Simulation summary

| formula | symmetry | method | remark | result | observed |
|---|---|---|---|---|---|
| La2Ni3RhSn4 | P-4m2 | r2SCAN | - | E_hull 19 meV/atom; cohesive energy (E_coh) 4.66 eV/atom; density of states at the Fermi level 0.55 per eV per atom; band-structure Sommerfeld coefficient γ_band 13.0 mJ/(mol K²); ρ 8.28 g/cm³; formation energy with SOC -0.627 eV/atom | - |
| AlB2Hf2Mn5 | P4/mbm, No. 127 | r2SCAN | - | E_hull 80 meV/atom; cohesive energy (E_coh) 4.86 eV/atom; density of states at the Fermi level 0.49 per eV per atom; band-structure Sommerfeld coefficient γ_band 11.5 mJ/(mol K²); ρ 9.03 g/cm³; formation energy with SOC -0.376 eV/atom | - |
| AlNiPtZn | F-43m, No. 216 | r2SCAN | - | E_hull 31 meV/atom; cohesive energy (E_coh) 4.50 eV/atom; density of states at the Fermi level 0.44 per eV per atom; band-structure Sommerfeld coefficient γ_band 4.16 mJ/(mol K²); ρ 10.99 g/cm³; formation energy with SOC -0.637 eV/atom | - |
| AuPt9Sc2 | P4/mmm, No. 123 | r2SCAN | - | E_hull 20 meV/atom; cohesive energy (E_coh) 5.95 eV/atom; density of states at the Fermi level 0.87 per eV per atom; band-structure Sommerfeld coefficient γ_band 24.7 mJ/(mol K²); ρ 17.92 g/cm³; formation energy with SOC -0.710 eV/atom | - |
| AgEuP | P6_3/mmc, No. 194 | r2SCAN | - | E_hull 0.0 meV/atom; cohesive energy (E_coh) 3.71 eV/atom; density of states at the Fermi level 0.13 per eV per atom; band-structure Sommerfeld coefficient γ_band 0.93 mJ/(mol K²); ρ 7.27 g/cm³ | - |
| Hf2TaNi9 | P4/mmm | r2SCAN | - | E_hull 85 meV/atom; cohesive energy (E_coh) 5.58 eV/atom; density of states at the Fermi level 0.87 per eV per atom; band-structure Sommerfeld coefficient γ_band 24.7 mJ/(mol K²); ρ 11.83 g/cm³; formation energy with SOC -0.372 eV/atom | - |
| Ag3Zn | I4/mmm, No. 139 | r2SCAN | - | E_hull 18 meV/atom; cohesive energy (E_coh) 2.53 eV/atom; density of states at the Fermi level 0.26 per eV per atom; band-structure Sommerfeld coefficient γ_band 2.48 mJ/(mol K²); ρ 9.81 g/cm³ | - |
| AlCa2Ge3Zn4 | P-4m2, No. 115 | r2SCAN | - | E_hull 33 meV/atom; cohesive energy (E_coh) 2.92 eV/atom; density of states at the Fermi level 0.19 per eV per atom; band-structure Sommerfeld coefficient γ_band 4.5 mJ/(mol K²); ρ 5.16 g/cm³ | - |
| Cu3InS4 | Pmn21 | r2SCAN | - | E_hull 11 meV/atom; cohesive energy (E_coh) 3.70 eV/atom; density of states at the Fermi level 0.61 per eV per atom; band-structure Sommerfeld coefficient γ_band 11.44 mJ/(mol K²); ρ 4.71 g/cm³ | - |
| La3AgMn4O12 | P2 | r²SCAN+U | - | E_hull 33 meV/atom; density of states at the Fermi level 0.12 per eV per atom; band-structure Sommerfeld coefficient γ_band 5.6 mJ/(mol K²); ρ 6.78 g/cm³ | - |
| Ni4Sc3Y | R-3m, No. 166 | r2SCAN | - | E_hull 33 meV/atom; cohesive energy (E_coh) 4.76 eV/atom; density of states at the Fermi level 0.64 per eV per atom; band-structure Sommerfeld coefficient γ_band 12.08 mJ/(mol K²); ρ 5.75 g/cm³ | - |
| CoPtSn4 | P4/mmm, No. 123 | r2SCAN | - | E_hull 22 meV/atom; cohesive energy (E_coh) 4.11 eV/atom; density of states at the Fermi level 0.27 per eV per atom; band-structure Sommerfeld coefficient γ_band 3.78 mJ/(mol K²); ρ 9.64 g/cm³; formation energy with SOC -0.186 eV/atom | - |
| Ga2LaSc | Amm2, No. 38 | r2SCAN | - | E_hull 81 meV/atom; cohesive energy (E_coh) 4.03 eV/atom; density of states at the Fermi level 0.63 per eV per atom; band-structure Sommerfeld coefficient γ_band 5.92 mJ/(mol K²); ρ 5.48 g/cm³ | - |
| GaPt3 | P4/mbm, No. 127 | r2SCAN | - | E_hull 0.0 meV/atom; cohesive energy (E_coh) 5.45 eV/atom; density of states at the Fermi level 0.54 per eV per atom; band-structure Sommerfeld coefficient γ_band 5.08 mJ/(mol K²); ρ 18.17 g/cm³; formation energy with SOC -0.448 eV/atom | GaPt3 (Pm-3m): formation enthalpy -165 kJ/mol (powder, direct synthesis calorimetry at 1373 K) |
| Pd3Y4Zn | Pmm2, No. 25 | r2SCAN | - | E_hull 2 meV/atom; cohesive energy (E_coh) 4.57 eV/atom; density of states at the Fermi level 0.59 per eV per atom; band-structure Sommerfeld coefficient γ_band 11.20 mJ/(mol K²); ρ 6.79 g/cm³ | - |
| BaNiPu2N4 | Cmcm | r2SCAN | - | E_hull 0.0 meV/atom; cohesive energy (E_coh) 5.15 eV/atom; density of states at the Fermi level 0.37 per eV per atom; band-structure Sommerfeld coefficient γ_band 6.88 mJ/(mol K²); ρ 10.17 g/cm³; formation energy with SOC -1.158 eV/atom | - |
| ordered BaMg0.5Zn1.5Ag2 | P-4m2, No. 115 | r2SCAN | - | E_hull 67 meV/atom; cohesive energy (E_coh) 2.36 eV/atom; density of states at the Fermi level 0.48 per eV per atom; band-structure Sommerfeld coefficient γ_band 5.70 mJ/(mol K²); ρ 6.41 g/cm³ | - |
| Pd5SbSe | P4/mmm, No. 123 | r2SCAN | - | E_hull 79 meV/atom; cohesive energy (E_coh) 3.94 eV/atom; density of states at the Fermi level 0.66 per eV per atom; band-structure Sommerfeld coefficient γ_band 10.92 mJ/(mol K²); ρ 10.31 g/cm³; formation energy with SOC -0.282 eV/atom | - |
| B3C2La2 | P2/m, No. 10 | r2SCAN | - | E_hull 35 meV/atom; cohesive energy (E_coh) 6.44 eV/atom; density of states at the Fermi level 0.37 per eV per atom; band-structure Sommerfeld coefficient γ_band 6.09 mJ/(mol K²); ρ 5.32 g/cm³ | - |
| AlSiY2 | Amm2, No. 38 | r2SCAN | - | E_hull 0.0 meV/atom; cohesive energy (E_coh) 4.86 eV/atom; density of states at the Fermi level 0.33 per eV per atom; band-structure Sommerfeld coefficient γ_band 3.12 mJ/(mol K²); ρ 4.12 g/cm³ | - |
| Ba2InPd2 | C2/c, No. 15 | r2SCAN | - | E_hull 0.0 meV/atom; cohesive energy (E_coh) 3.59 eV/atom; density of states at the Fermi level 0.31 per eV per atom; band-structure Sommerfeld coefficient γ_band 3.70 mJ/(mol K²); ρ 7.07 g/cm³ | - |
| Cu8Ga3Sc | P3m1, No. 156 | r2SCAN | - | E_hull 104 meV/atom; cohesive energy (E_coh) 3.75 eV/atom; density of states at the Fermi level 0.23 per eV per atom; band-structure Sommerfeld coefficient γ_band 6.5 mJ/(mol K²); ρ 7.90 g/cm³ | - |
| La2NiPd3Ga4 | P-4m2 | r2SCAN | - | E_hull 16 meV/atom; cohesive energy (E_coh) 4.40 eV/atom; density of states at the Fermi level 0.63 per eV per atom; band-structure Sommerfeld coefficient γ_band 15.0 mJ/(mol K²); ρ 8.11 g/cm³ | - |
| MgIn3Bi2 | I41/amd | r²SCAN+rVV10 | - | E_hull 69 meV/atom; cohesive energy (E_coh) 2.51 eV/atom; density of states at the Fermi level 0.41 per eV per atom; band-structure Sommerfeld coefficient γ_band 5.82 mJ/(mol K²); ρ 7.75 g/cm³; formation energy with SOC -0.019 eV/atom | - |
| Ga2Mg3Rh | Immm, No. 71 | r2SCAN | - | E_hull 53 meV/atom; cohesive energy (E_coh) 3.07 eV/atom; density of states at the Fermi level 0.44 per eV per atom; band-structure Sommerfeld coefficient γ_band 6.18 mJ/(mol K²); ρ 4.89 g/cm³ | - |
| Ga3MnY3 | C2/m, No. 12 | r2SCAN | - | E_hull 9 meV/atom; cohesive energy (E_coh) 4.09 eV/atom; density of states at the Fermi level 0.47 per eV per atom; band-structure Sommerfeld coefficient γ_band 7.77 mJ/(mol K²); ρ 5.60 g/cm³ | - |
| FeN4Ti6 | Cmcm, No. 63 | r2SCAN | - | E_hull 43 meV/atom; cohesive energy (E_coh) 6.21 eV/atom; density of states at the Fermi level 0.44 per eV per atom; band-structure Sommerfeld coefficient γ_band 11.3 mJ/(mol K²); ρ 5.56 g/cm³ | - |
| Fe4NiZr | F-43m, No. 216 | r2SCAN | - | E_hull 142 meV/atom; cohesive energy (E_coh) 4.87 eV/atom; density of states at the Fermi level 1.02 per eV per atom; band-structure Sommerfeld coefficient γ_band 14.46 mJ/(mol K²); ρ 7.77 g/cm³ | - |
| CrO(SO4) | Pnma | r²SCAN+U | - | E_hull 63 meV/atom; density of states at the Fermi level 0.07 per eV per atom; band-structure Sommerfeld coefficient γ_band 1.19 mJ/(mol K²); ρ 3.48 g/cm³ | - |
| Dy2PbPd2 | P4/mbm, No. 127 | r2SCAN | 4f levels left out | E_hull 0.0 meV/atom; density of states at the Fermi level 0.51 per eV per atom; band-structure Sommerfeld coefficient γ_band 6.05 mJ/(mol K²); ρ 11.17 g/cm³; formation energy with SOC -0.921 eV/atom | - |
| Ba2Se4SrY | P2/m, No. 10 | r²SCAN+rVV10 | - | E_hull 26 meV/atom; cohesive energy (E_coh) 4.97 eV/atom; density of states at the Fermi level 0.26 per eV per atom; band-structure Sommerfeld coefficient γ_band 4.88 mJ/(mol K²); ρ 5.19 g/cm³ | - |
| CHf6N5 | C2/m, No. 12 | r2SCAN | - | E_hull 11 meV/atom; cohesive energy (E_coh) 7.60 eV/atom; density of states at the Fermi level 0.25 per eV per atom; band-structure Sommerfeld coefficient γ_band 7.1 mJ/(mol K²); ρ 13.58 g/cm³; formation energy with SOC -1.785 eV/atom | - |